TlCdF3 (Pm-3m, Z = 1, X-ray diffraction) by measurement -> unit cell volume 84.89 Å³, or 16.98 Å³ per atom